Computed values

intermetallic Al2HfZn3 (P4/mmm, No. 123) by GGA-PBEsol → average DOS within approximately ±0.2 eV of the Fermi level 0.410 states/eV per atom, isotropically averaged Drude plasma energy 6.252 eV, in-plane Drude plasma frequency 7.377 eV, Drude plasma frequency for light polarized along c 2.904 eV, ρ0λ averaged over transport directions 11.34 10⁻¹⁶ Ω m², basal-plane resistivity scaling figure of merit (ρ0λ) 8.490 10⁻¹⁶ Ω m²
amorphous Al64Si36 oxynitride with 47% N by r²SCAN+rVV10 (remark: a learned potential made the glass) → volumetric mass density 3.059 g cm⁻³, E-modulus 186.336 GPa, average cation coordination number 4.284, mean bond length ⟨d⟩ 1.807 angstrom, energy of formation ΔEf -2.179 eV per atom
ScNiAl2 (Cmcm), (010) surface, ending in Sc over 2 Al by r²SCAN → work function Φ 3.2 eV
V3B2 (P4/mbm), (211) surface by r²SCAN → γ_surf 3.7 J/m^2
K3Pr2HoTe6 (C2/m) by r²SCAN+rVV10 (remark: 4f levels left out) → calculated minimum direct band gap 2.07 eV, bandgap calculated with spin–orbit coupling (SOC) 1.23 eV, calculated lowest direct energy gap with spin–orbit effects 1.95 eV
η-AuSn4 (Ccce, No. 68), uniaxial [100] strain of +3%, laterally clamped by MACE-MPA-0 (machine-learned potential) → wavenumber of the lowest-lying optical phonon at the Brillouin zone centre (negative if imaginary) 12.24 cm^-1
TiSn2O4 (titanium tin oxide) (P42/mbc, No. 135), (100) slab, top layer Sn (out of SnO2), then 2 O (out of SnO2) and Sn by r²SCAN → azimuthally averaged tensile surface stress -0.2 N/m
K5AuI4 (potassium gold iodide) (C2/m, No. 12) by GGA-PBEsol → wavenumber of the lowest-lying optical phonon at the Brillouin zone centre (negative if imaginary) 29.65 cm^-1
YFe2Ga2C (yttrium iron gallium carbide) (P4/mmm, No. 123), ε_biax = +3% in the (001) plane, all other strains zero by GGA-PBEsol (remark: without LO-TO splitting) → highest phonon wavenumber at q = 0 (without LO–TO splitting) 435 cm^-1
Cs2La2PaS6 (C2/m) by r²SCAN+rVV10 shifted to the HSE06 gap → calculated offset of the absorption onset above the band gap 0.05 eV, photon energy at which the direct absorption coefficient reaches 10 μm⁻¹ 2.17 eV, linear absorption coefficient (direct transitions, 589 nm) 4.7 per μm, ideal solar cell efficiency η (thickness L = 0.5 μm, direct absorption) 17.6 %
Fr2NaNpCl6 (francium sodium neptunium chloride) (Fm-3m, No. 225) by r²SCAN+U → calculated band gap 2.8 eV
C6H12CuN2O8 (Fdd2, No. 43) by r²SCAN+rVV10 → volume 9 Å³ per atom [experiment: volume 8.94 Å³/atom (293 K, diffraction)]